First-principles data

barium strontium fluoride Ba4SrF10 in #87, holes by r2SCAN + spin-orbit coupling (remark: The holes are so heavy that they may hop rather than move in bands, which the calculation assumes) -> thermopower at 300 K for a doping level of 1e+18 cm⁻³ 838 μV/K, thermopower at 300 K for a doping level of 1e+19 cm⁻³ 639 μV/K, thermopower at 300 K for a doping level of 1e+20 cm⁻³ 441 μV/K, thermopower at 300 K for a doping level of 1e+21 cm⁻³ 242 μV/K
barium vanadium oxide BaV2O5 in #59 by r2SCAN+U -> Ba 5p electron count per atom (filled states) 5.9, Ba 5p-band center vs. VBM (occupied states) -11.98 eV, V 3d electron count per atom (filled states) 3.0, V 3d-band center vs. VBM (occupied states) -3.66 eV, O 2p electron count per atom (filled states) 4.9, O 2p-band center vs. VBM (occupied states) -4.02 eV
Co2Al9 in P21/c by DFT-r2SCAN -> highest phonon energy ħω_max 57 meV
amorphous Ge19Te74S7 by r2SCAN+rVV10 (remark: a learned potential made the glass) -> ρ 5.24 g/cm3
Ga4HgP4Se in #160 by r2SCAN + spin-orbit coupling (remark: The undoped crystal's own electrons and holes change the coefficient by 10 μV/K or more up to 10¹⁸ per cm³ at 900 K, and the second set's often at heavier doping and lower temperature too. Those values hang on the gap, and on giving electrons and holes the same relaxation time. r2SCAN usually makes a gap too narrow. HSE06 gives these bands a gap of 1.53 eV) -> thermoelectric power of the undoped crystal at 600 K with density-of-states scattering -916 μV/K, thermoelectric power of the undoped crystal at 900 K with density-of-states scattering -609 μV/K
Ca3CuRhO6 in C2/c, at 600 K by DFT-r2SCAN -> heat-carrier mean free path (median) 8.9 nm, median group velocity of heat-carrying phonons 3.3 km s⁻¹, median heat-carrier lifetime 2.5 ps
sodium cobalt rhodium fluoride NaCoRhF6 in #149 by r2SCAN+U -> energy above the convex hull 5 meV atom⁻¹, mass density 4.26 g/cm3
amorphous 71ZnO·29SnO2 by r2SCAN+rVV10 (remark: a learned potential made the glass) -> clamped-ion relative permittivity 4.33, total static dielectric constant 15.1
C6H18I2N2Pd in #12 by r2SCAN+rVV10 -> calculated lowest direct band-gap energy E_dir 1.901 eV
Li3SbS3 (lithium thioantimonate(III)) in #148 by AM05 -> calculated widest DOS gap near the Fermi level E_F 2.011 eV, calculated energy gap between occupied and unoccupied states 2.011 eV
AgTi4P6O24 in #2 by DFT-r2SCAN -> bulk/shear modulus ratio 1.59, speed of longitudinal sound waves 6.33 km s⁻¹, transverse acoustic velocity 3.70 km s⁻¹, mean sound velocity v_m 4.11 km s⁻¹, Θ_D 522 K, minimum lattice thermal conductivity 1.4 W m⁻¹ K⁻¹
barium strontium chloride Ba2SrCl6 in #189, shear strain of +3% between the [1-100] and [0001] directions by B3LYP -> calculated lowest direct band-gap energy E_dir 6.074 eV
SrZn2Br6 in C2/c by r2SCAN+rVV10 -> density-of-states mass of conduction electrons 0.39 m0, CB effective density of states at 300 K 6.1e+18 cm^-3, gap to the next-higher conduction band 0.93 eV, hole effective mass m_h* 3.6 m0, density-of-states mass m_d* for holes 7.6 m0, effective density of states at the valence band edge at 300 K 5.3e+20 cm^-3
NaTl2TaO4 in Cm by DFT-PBEsol -> polycrystalline shear wave velocity 1.266 km s⁻¹, θ_D from elastic constants 159.0 K
marcasite-type ruthenium diarsenide, electrons as charge carriers by r2SCAN + spin-orbit coupling (remark: The undoped crystal's own electrons and holes change the coefficient by 10 μV/K or more up to 10¹⁸ per cm³ at 600 K and up to 10¹⁹ at 900 K, and the second set's often at heavier doping and lower temperature too. Those values hang on the gap, and on giving electrons and holes the same relaxation time. r2SCAN usually makes a gap too narrow. HSE06 gives these bands a gap of 0.97 eV) -> thermopower at 900 K for a doping level of 1e+18 cm⁻³ -5 μV/K, thermopower at 900 K for a doping level of 1e+19 cm⁻³ -194 μV/K, thermopower at 900 K for a doping level of 1e+20 cm⁻³ -302 μV/K, thermopower at 900 K for a doping level of 1e+21 cm⁻³ -149 μV/K
Hf-Ir-Al compound HfIr5Al4 in #123, +2.25% uniaxial strain parallel to [001] by mBEEF -> mean density of states in a window of roughly ±0.2 eV centred on E_F 0.187 states/eV per atom, E_strain 5.951 meV atom⁻¹, uniaxial tensile stress (negative in compression) 6.195 GPa
V-W-Zn compound VWZn in #156 by MS-PBEl -> mean density of states in a window of roughly ±0.2 eV centred on E_F 0.730 states/eV per atom, average Fermi velocity 3.062 10⁵ m/s
cesium cerium scandium sulfide Cs2Ce2ScS6 in #12 by r2SCAN+rVV10 -> V_zz at the Cs nucleus -13.4 ×10²¹ V/m², asymmetry parameter η of the Cs EFG tensor 0.05, Cs quadrupolar coupling magnitude 1.12 MHz, highest Cs NQR frequency 0.239 MHz, V_zz at the Sc nucleus -0.56 ×10²¹ V/m², asymmetry parameter η of the Sc EFG tensor 1
cadmium vanadium chloride Cd2VCl6 in #148 by DFT-HSE06 -> calculated minimum direct energy gap 3.15 eV
Ag3SbS4(100) in #31, top layer AgS, then AgSbS2 by DFT-r2SCAN -> perpendicular relaxation of the outermost sulfur atoms away from the slab's central plane 0.04 Å, perpendicular relaxation of the outermost silver atoms away from the slab's central plane -0.80 Å
scandium chromium fluoride ScCrF6 in #225, (100) face, top layer F, then ScCrF4 by r2SCAN+U -> E_surf 0.74 J m⁻²
TiNb3P6O24 in #1 by r2SCAN+U -> modulus of rigidity (G) 34.4 GPa, Young's modulus 89.2 GPa, negative ratio of transverse to axial strain 0.30, mass density 3.07 g/cm3, modulus of hydrostatic compression 66.3 GPa, elastic anisotropy (universal index) 1.5
Ba2LuH3O2 in Cccm by PBEsol ΔSCF, scaled to measurement -> estimated position of the lowest-energy 4f–5d absorption of trivalent cerium 2.20 eV
Bi2TiO5 in Cmc21 by DFT-r2SCAN -> bulk/shear modulus ratio 1.02, speed of longitudinal sound waves 3.54 km s⁻¹, transverse acoustic velocity 2.31 km s⁻¹, mean sound velocity v_m 2.53 km s⁻¹, Θ_D 302 K, minimum lattice thermal conductivity 0.73 W m⁻¹ K⁻¹
AlAgTeSe in #9, electrons as charge carriers by HSE06 + spin-orbit coupling -> thermopower at 600 K for a doping level of 1e+18 cm⁻³ -345 μV/K, thermopower at 600 K for a doping level of 1e+19 cm⁻³ -163 μV/K, thermopower at 600 K for a doping level of 1e+20 cm⁻³ -50 μV/K
ScNa2SbSe4 in #10 by r2SCAN+rVV10 -> E_form -1.28 eV per atom
Al2Mo3O12 in Pbcn, gap: G0W0, wavelength: 193, period: 100, width: 30, height: 150 by Meep, on r2SCAN with the gap of G0W0 from r2SCAN -> wire grid polarizer contrast ratio at 193 nm 0.4 dB, transmission of the wire grid at 193 nm 95 %
alpha-bismuth tetratitanate, Pb_Bi center by DD-RSH-CAM -> trap level E_t − E_v (+1/-1) 1.23 eV, trap depth E_c − E_t (+1/-1) 3.22 eV
antifluorite K2PtCl6 in Fm-3m, Sr on K's site by r2SCAN+rVV10 with HSE06 band edges (remark: further charges may be stable) -> N_unpaired (q = +1) 0.00, N_unpaired (q = 0) 1
Mg-Pd-Sn compound Mg2PdSn2 in #12 by DFT-r2SCAN -> imaginary dielectric function ε_2 (interband only) at 0.5 eV 44, imaginary dielectric function ε_2 (interband only) at 0.75 eV 33, imaginary dielectric function ε_2 (interband only) at 1 eV 32, imaginary dielectric function ε_2 (interband only) at 1.25 eV 28, imaginary dielectric function ε_2 (interband only) at 1.5 eV 25, imaginary dielectric function ε_2 (interband only) at 2 eV 26
Sc-Ru-Sn compound ScRu2Sn in #123 by DFT-r2SCAN -> lightness (L*) 74, CIE 1976 a* coordinate -1, CIELAB b* 4, CIE 1976 a,b chroma 5
potassium magnesium zinc chloride KMgZnCl5 in #15 by r2SCAN+rVV10 -> mean atomic volume 24.9 A^3/atom